First-principles data

Hf2Co3Si4 (Pbcn) / r²SCAN / E_hull: 0.0 meV/atom / cohesive energy (E_coh): 5.76 eV atom⁻¹ / electronic DOS g(EF): 0.50 per eV per atom / γ_bare: 10.71 mJ/(mol K²) / ρ_calc: 9.17 g/cc / DFT+SOC formation energy: -0.701 eV atom⁻¹
Ti5Te (Cmmm) / PBEsol+DMFT / Sommerfeld parameter γ: 32.376 mJ/(mol K²)
VAs (Cmcm) / r2SCAN, quasi-harmonic to first order, at constant pressure, with the electrons' part, if any / Cp(300 K) from r2SCAN: 46.8 J/(mol K)
sulvanite-type Cu3TaTe4 / r2SCAN+rVV10, harmonic / maximum phonon frequency (r2SCAN): 228 1/cm / S_vib(298 K, r2SCAN): 318.4 J/(mol K) / r2SCAN imaginary soft-mode frequency (most negative value, 0 if none): 0 1/cm / RMS displacement of Te along one axis at 0 K (r2SCAN): 0.0383 Å / tellurium phonon band centre ωav (r2SCAN): 124 1/cm / tellurium mean force constant ⟨F⟩ calculated with r2SCAN: 142 N/m
LaNi4Ag (F-43m) / r²SCAN / E_hull: 89 meV/atom / cohesive energy (E_coh): 4.37 eV atom⁻¹ / electronic DOS g(EF): 0.64 per eV per atom / γ_bare: 9.06 mJ/(mol K²) / ρ_calc: 9.01 g/cc
Sc3IrSi3 (Pnma) / r2SCAN, harmonic, at constant volume / harmonic vibrational heat capacity at 298 K calculated with r2SCAN: 153.3 J/(mol K)
In3O3N (R-3m) / r²SCAN / Cv(50 K): 25.2 J/(mol K) / Cv(100 K): 61.6 J/(mol K) / Cv(200 K): 113.4 J/(mol K) / Cv(298 K): 139.3 J/(mol K) / Cv(600 K): 163.8 J/(mol K) / Cv(1000 K): 170.8 J/(mol K)
GaSiP (Imm2) / r2SCAN+rVV10, quasi-harmonic to first order, at constant pressure, with the electrons' part, if any / Cp(300 K) from r2SCAN: 63.3 J/(mol K)
fct CoPt / PBEsol+DMFT / Sommerfeld parameter γ: 45.28 mJ/(mol K²)
Nb3S2 (I4/mmm) / a learned potential, harmonic, on a structure that the potential relaxed and DFT didn't / MLIP ratio of the top to the bottom of the first phonon gap (1 if gapless): 1 / vibrational zero-point energy calculated with a machine learning force field: 40.1 meV/atom / vibrational entropy at 298 K from a machine-learning potential: 136.0 J/(mol K)
stoichiometric Ni2In / r²SCAN / volume change on formation from the elements: -13.8 % / formation enthalpy: -2.994 kJ/mol / energy above competing phases: 39 kJ/mol / Young's modulus (Y): 90.1 GPa / bulk modulus (K): 155 GPa / modulus of rigidity: 32 GPa
AgCoIrO6 (P-31c) / r2SCAN+U / E_hull: 89 meV/atom / electronic DOS g(EF): 0.46 per eV per atom / γ_bare: 9.81 mJ/(mol K²) / ρ_calc: 7.67 g/cc / DFT+SOC formation energy: -0.696 eV atom⁻¹
Ta2Ru4ZnSn (P4/mmm), element: Sn / harmonic phonons in HSE06 (as a correction to r2SCAN's) / upper-to-lower edge frequency ratio of the lowest phonon band gap (HSE06, 1 if no gap): 1 / E_ZPE from HSE06 phonons: 33.8 meV/atom / HSE06 vibrational entropy S_vib at 298 K: 241.6 J/(mol K) / heat capacity at 298 K in the harmonic approximation (HSE06): 186.4 J/(mol K) / centroid of the Sn partial vibrational density of states (VDOS) in HSE06: 182 1/cm / ⟨F⟩_Sn (HSE06): 253 N/m
Ca3Zn9Ga2 (Immm) / r²SCAN / E_hull: 52 meV/atom / cohesive energy (E_coh): 2.09 eV atom⁻¹ / electronic DOS g(EF): 0.34 per eV per atom / γ_bare: 11.2 mJ/(mol K²) / ρ_calc: 5.51 g/cc
Na2AgP2O7 (C2/c) / r²SCAN / phonon contribution to the entropy (T = 50 K): 22 J/(mol K) / phonon contribution to the entropy (T = 100 K): 68 J/(mol K) / phonon contribution to the entropy (T = 200 K): 161 J/(mol K) / phonon contribution to the entropy (T = 298 K): 236 J/(mol K) / phonon contribution to the entropy (T = 600 K): 403 J/(mol K) / phonon contribution to the entropy (T = 1000 K): 544 J/(mol K)
Zr3Ge (P42/n) / r2SCAN, harmonic / ratio of the frequencies just above and just below the lowest phonon gap in r2SCAN (1 for a gapless spectrum): 1 / r2SCAN zero-point vibrational energy: 28.6 meV/atom / S_vib(298 K, r2SCAN): 138.0 J/(mol K)
Ag3In (P-6m2) / PET-OMAD-S (machine-learned potential) / frequency of the lowest Γ-point optical mode (negative values denote imaginary frequencies): 54.53 1/cm / direction-averaged CLTE at 300 K: 22.84 10⁻⁶/K / basal-plane linear expansion coefficient α⊥ at 300 K: 10.22 10⁻⁶/K / c-axis coefficient of thermal expansion (CTE) at 300 K: 48.09 10⁻⁶/K / Grüneisen coefficient at a temperature of 300 K: 2.740 / heat capacity at 300 K under constant pressure: 103.16 J/(mol K); vs measured: Ag3In (alloy, P63/mmc): linear thermal expansion coefficient = 18.63 10⁻⁶/K (343 to 523 K, thermomechanical analysis)
Ti3C2 (Fddd) / r²SCAN / E_hull: 0.0 meV/atom / cohesive energy (E_coh): 6.76 eV atom⁻¹ / electronic DOS g(EF): 0.33 per eV per atom / γ_bare: 3.90 mJ/(mol K²) / ρ_calc: 4.59 g/cc
PdAuCuSn2 (P3m1) / PBEsol+DMFT / Sommerfeld parameter γ: 3.905 mJ/(mol K²)
V5Ge2B (I4/mcm) / r2SCAN+DMFT at 600 K with a fixed double counting / magnetic-ion character at the poorer band edge in DMFT, set to 0 if gapless or if a wide band determines the gap: 0.00 % / electronic heat capacity coefficient by DMFT: 13.84 mJ/(mol K²)
SrSnF6 (R-3) / r²SCAN / Cv(50 K): 54.4 J/(mol K) / Cv(100 K): 101.6 J/(mol K) / Cv(200 K): 148.8 J/(mol K) / Cv(298 K): 170.4 J/(mol K) / Cv(600 K): 191.2 J/(mol K) / Cv(1000 K): 196.0 J/(mol K)
Al2GeS (I-42d) / r2SCAN, harmonic, at constant volume / harmonic vibrational heat capacity at 298 K calculated with r2SCAN: 87.2 J/(mol K)
1T-HfS2 (P-3m1) / r2SCAN+rVV10 / phonon contribution to the entropy (T = 50 K): 10.8 J/(mol K) / phonon contribution to the entropy (T = 100 K): 28.8 J/(mol K) / phonon contribution to the entropy (T = 200 K): 63.0 J/(mol K) / phonon contribution to the entropy (T = 298 K): 88.5 J/(mol K) / phonon contribution to the entropy (T = 600 K): 138.0 J/(mol K) / phonon contribution to the entropy (T = 1000 K): 175.8 J/(mol K)
Hf3Ni7P4 (C2/m) / r²SCAN / E_hull: 0.0 meV/atom / cohesive energy (E_coh): 5.59 eV atom⁻¹ / electronic DOS g(EF): 0.40 per eV per atom / γ_bare: 13.2 mJ/(mol K²) / ρ_calc: 10.1 g/cc / DFT+SOC formation energy: -0.931 eV atom⁻¹
Ti2Zn2Al7 (C2/m) / r²SCAN / E_hull: 101 meV/atom / cohesive energy (E_coh): 3.62 eV atom⁻¹ / electronic DOS g(EF): 0.32 per eV per atom / γ_bare: 8.2 mJ/(mol K²) / ρ_calc: 3.87 g/cc
La2CuAg3 (Fmmm) / r²SCAN / E_hull: 24 meV/atom / cohesive energy (E_coh): 3.64 eV atom⁻¹ / electronic DOS g(EF): 0.66 per eV per atom / γ_bare: 9.36 mJ/(mol K²) / ρ_calc: 7.71 g/cc
Mo2GaC MAX phase (P63/mmc), -0.8% uniaxial strain along [0001] / PBEsol+DMFT / Sommerfeld parameter γ: 5.812 mJ/(mol K²)
SrCaPdSi3 (Fmmm) / r²SCAN / E_hull: 18 meV/atom / cohesive energy (E_coh): 4.36 eV atom⁻¹ / electronic DOS g(EF): 0.36 per eV per atom / γ_bare: 5.10 mJ/(mol K²) / ρ_calc: 4.01 g/cc
Cr2IrB2 (Immm) / r²SCAN / E_hull: 100 meV/atom / cohesive energy (E_coh): 5.57 eV atom⁻¹ / electronic DOS g(EF): 0.46 per eV per atom / γ_bare: 5.45 mJ/(mol K²) / ρ_calc: 9.99 g/cc / DFT+SOC formation energy: -0.273 eV atom⁻¹
BaRhIrSn2 (I-4m2), (100) biaxial strain, ε = -1.2% / PBEsol+DMFT / Sommerfeld parameter γ: 5.000 mJ/(mol K²)
VCo8(110) surface (I4/mmm), 10.4 Å thick layer / PBEsol+DMFT / Sommerfeld parameter γ: 125.10 mJ/(mol K²)
Nb4Ag (I4/m) / PBEsol+DMFT / Sommerfeld parameter γ: 11.070 mJ/(mol K²)